Calculated properties

According to optB88-vdW, Sr2CaSbBr2Cl in P4/mmm has a calculated smallest direct gap of 1.393 eV.

At the r²SCAN level, cubic HfFe11Co4Be32 in F-43m shows a calculated band gap of 0.00 eV.

According to r2SCAN+rVV10, orthorhombic LiNO3·3H2O in Cmcm has a volume of 8.6 Å³ per atom. Experimentally, it has a volume of 9.26 Å³/atom (diffraction).

At the r2SCAN+rVV10 level, triclinic Hg2TaV2S6 in P-1 shows a volume of 22.8 Å³ per atom.